Task: estimate the r²SCAN+rVV10 result for Rb$_2$Th$_2$S$_5$ in Cmce, orthorhombic (remark: without LO-TO splitting).
Answer: maximum zone-center phonon frequency (no LO-TO splitting) 332 cm^-1

Q: What does r2SCAN meta-GGA give for RaEuF$_5$ in C2/c, monoclinic?
A: The E$_{form}$ is -4.1 eV per atom.

Q: What does r2SCAN meta-GGA give for Sc3TaN4 in Cmmm?
A: The daylight transmittance of a 10 nm film is 85 %, the spectral width of the hyperbolic regime is 0.00 eV and the mean imaginary part of the interband dielectric function from 800 to 2500 nm is 6.7.

Q: What does r2SCAN meta-GGA give for Ta$_6$CN in P$\bar{3}$1c, trigonal?
A: The reflectivity at 450 nm is 54 %, the reflectivity at 550 nm is 53 %, the reflectivity at 633 nm is 53 % and the reflectivity at 650 nm is 53 %.

Task: estimate the DFT (PBEsol) result for AgZnGaSe3 in Cm.
Answer: E$_{form}$ -0.5 eV per atom

Task: estimate the r²SCAN+U result for Ga$_2$Cr$_4$O$_9$ in P$\bar{3}$c1, trigonal.
Answer: band gap pressure coefficient 9.5 meV/GPa, calculated band-gap deformation potential dE_g/d ln V -2.24 eV, calculated volume deformation potential of the minimum direct band gap -2.24 eV, logarithmic derivative of the magnetic moment with respect to volume 0.22 and modulus of hydrostatic compression 235 GPa

Q: What does r2SCAN meta-GGA give for the 119Sn Mössbauer spectrum of Cu$_3$SnSe$_3$S in Cm, monoclinic?
A: The δ$_{IS}$ (Sn, rel. to CaSnO$_3$ or SnO$_2$) is 1.88 mm/s, the Sn quadrupole splitting is -0.10 mm/s, the zz component of the Sn electric-field-gradient tensor in its principal axis system is 1.17 ×10²¹ V/m² and the EFG asymmetry parameter η at the Sn site is 0.17.

Q: What does rVV10 give for InTe in Fm$\bar{3}$m, cubic?
A: The mean atomic volume is 32 Å3/atom.
Measurements on InTe (Fm-3m) find a volume of 29.22 Å³/atom (diffraction).

Q: What does r2SCAN meta-GGA give for Y2Pd3AlGe4 in P-4m2?
A: The D(E$_F$) is 0.21 per eV per atom.

Q: What does r2SCAN meta-GGA give for La$_2$Ag$_3$Al$_5$ in P$\bar{4}$m2, tetragonal?
A: The Al 3p PDOS per atom integrated over occupied states is 2.2 and the occupied Al 3p band center relative to the Fermi level is -2.98 eV.

Q: What does r2SCAN meta-GGA give for Co$_2$Rh$_5$Ir$_2$ in C2/m, monoclinic?
A: The average net Bader charge per Co atom is 0.48 e, the average net Bader charge per Rh atom is -0.07 e and the average net Bader charge per Ir atom is -0.31 e.

Q: What does HSE06 hybrid DFT give for SnH$_3$SBr$_3$ in Pmc2$_1$, orthorhombic?
A: The calculated band gap is 1.4 eV.

Q: What does r²SCAN+rVV10 give for AuCH$_5$SBr$_3$ in P1, triclinic?
A: The S 3p PDOS per atom integrated over occupied states is 3.8, the Br 4p PDOS per atom integrated over occupied states is 5.4 and the occupied Br 4p band center relative to the Fermi level is -2.50 eV.

Task: estimate the r²SCAN+rVV10 result for La$_5$AuS$_4$ in C2/m, monoclinic.
Answer: dip position in the reflection spectrum 480 nm and reflectivity at the bottom of the spectral dip 14 %

Task: estimate the r2SCAN meta-GGA result for the 193Ir Mössbauer spectrum of IrZn$_2$Ga in P6$_3$/mmc, hexagonal.
Answer: isomeric shift of iridium referred to Ir metal 0.35 mm/s

Task: estimate the HISS result for substitutional O on the F site in SrAuF$_4$ in I4/mcm, tetragonal (1 in 16).
Answer: DOS near E$_F$ (about ±0.4 eV) 0.337 states/eV per atom

Q: What does r²SCAN+rVV10 give for tetragonal Y$_2$BiO$_2$(103)/orthorhombic ZnSb(001) (remark: this method failed a lab check: work of separation)?
A: The work of separation is 0.67 J m-2.

Q: What does r²SCAN+rVV10 give for body-centered tetragonal In(110)/cubic SrO(100), coincidence cell 2 (remark: this method failed a lab check: work of separation)?
A: The work of separation is 0.635 J m-2.

Q: What does r²SCAN+rVV10 give for CaLa$_2$In$_3$Te$_6$ in C2/m, monoclinic?
A: The La–Te nearest-neighbor distance is 3.17 Å, the Ca–Te nearest-neighbor distance is 3.20 Å and the In–Te nearest-neighbor distance is 3.26 Å.

Q: What does r²SCAN+D3(BJ)-ATM give for La$_4$Y$_2$O$_9$ in P$\bar{3}$m1, trigonal?
A: The calculated band gap is 4.3 eV.

Task: estimate the r2SCAN meta-GGA result for Ba$_4$Bi$_3$SbO$_{12}$ in C2/m, monoclinic.
Answer: effective mass of electrons at an angle of 2° to the crystallographic a axis 0.33 m₀, m$_e$* (2° from c*) 0.62 m₀ and electron effective mass along b 0.66 m₀

Task: estimate the HSE06 hybrid DFT result for ScMo$_2$Al$_4$ in I4/mmm, tetragonal.
Answer: lowest q = 0 optical phonon frequency ν$_{opt}$ (minus sign if imaginary) 134.1 cm^-1

Q: What does r²SCAN+D3(BJ) give for Ga2SSe2 in R3m?
A: The mean atomic volume is 21 Å3/atom.

Task: estimate the r2SCAN meta-GGA result for Zn$_3$Ga$_2$Se$_6$ in R3, rhombohedral (at 300 K).
Answer: lattice contribution to the thermal conductivity parallel to a 5.7 W/m-K, lattice contribution to the b-axis thermal conductivity 5.7 W/m-K and lattice thermal conductivity along [001] 6.7 W/m-K